Computed values

Ag5InSn (C2/c)
functional: r²SCAN
average volume per atom: 19 Å³ per atom

Au₅Ir₃ (P4/mmm, #123)
functional: HSE
calculated bandgap: 0.0 eV

Bi₂O₃ (bismuth oxide) (Cmcm, #63)
functional: r²SCAN
average volume per atom: 15 Å³ per atom
measured: Bi2O3 (P-421c): volume = 16.88 Å³/atom (diffraction)

SnAg₂Pd₅ (I4/mmm, #139)
functional: r²SCAN
interband contribution to ε_2 at 3 eV: 10
interband contribution to ε_2 at 5 eV: 5.3

PdLaAs (I4₁md, #109)
functional: GGA-PBEsol
ΔE_f: -1.2 eV/atom

SrYAl3O7 (Cmm2), electrons
functional: HSE06 with spin–orbit coupling
Seebeck coefficient (1e+18 cm⁻³ doping, 300 K): -393 uV/K
Seebeck coefficient (1e+19 cm⁻³ doping, 300 K): -203 uV/K
Seebeck coefficient (1e+20 cm⁻³ doping, 300 K): -63 uV/K

Na3Tl3CoO8 (R-3m)
functional: r²SCAN
magnetization M: 0.1 μ_B/atom

AlGa₂NSb₂ (Imm2, #44)
functional: GGA-PBEsol
ΔE_f: -0.1 eV/atom